First-principles data

According to r2SCAN meta-GGA, hexagonal Y3Rh9Sn3Si2 (P-62m) has a volume of 16.9 Å³ per atom.
According to r²SCAN+rVV10, orthorhombic NaBaAs (Pnma) has a volume of 29.6 Å³ per atom.
According to DFT (PBEsol), monoclinic NbAsP (Cm) has a volume of 16.7 Å³ per atom.
According to r2SCAN meta-GGA, tetragonal MgVFe4Si2 (P4/mmm) has a volume of 11.0 Å³ per atom.
At the r2SCAN meta-GGA level, tetragonal Zr3GeO8 (I-42m) shows a volume of 11.0 Å³ per atom. When it is measured, the volume is 10.91 Å³/atom (diffraction).
According to r2SCAN meta-GGA, rhombohedral Bi2ZnPdO6 (R3) has a volume of 12.7 Å³ per atom.
According to DFT (PBEsol), BeCrO4 (I-4) has a volume of 16.4 Å³ per atom.
According to r²SCAN+rVV10, trigonal HgAs2O6 (P-31m) has a volume of 11.4 Å³ per atom. In experiments on it, the volume is 11.28 Å³/atom (293 K, diffraction).
At the r2SCAN meta-GGA level, rhombohedral Li6Mg4O7 (R-3m) shows a volume of 8.5 Å³ per atom.
At the PET-OMat-S+D3(BJ) (machine-learned potential) level, rhombohedral BAlP2 (R3m) shows a volume of 15.7 Å³ per atom.
At the HSE06 hybrid DFT level, orthorhombic Mg2TcO4 (Imma) shows a volume of 11.0 Å³ per atom.
At the MACE-MPA-0 (machine-learned potential) level, ThCr2Si2-type YIr2Si2 shows a volume of 16.6 Å³ per atom. Experimentally, YIr2Si2 (P4/nmm) has a volume of 16.12 Å³/atom (293 K, diffraction).
At the r2SCAN meta-GGA level, kotulskite (PdTe) (P63/mmc) shows a volume of 21.7 Å³ per atom. In experiments on it, the volume is 21.17 Å³/atom (diffraction).
According to r2SCAN meta-GGA, zinc-blende aluminum phosphide (F-43m) (biaxial ε∥ = +2%, (001) plane) has a volume of 20.9 Å³ per atom.
According to PET-OMat-S+D3(BJ) (machine-learned potential), half-Heusler ScNiSb (+1.2% strain applied along the [001] axis) has a volume of 18.4 Å³ per atom.
At the MS2 level, aluminum arsenide (biaxial ε∥ = -1%, (111) plane) shows a volume of 22.6 Å³ per atom. Measurements on unstrained AlAs (F-43m) find a volume of 22.67 Å³/atom (diffraction).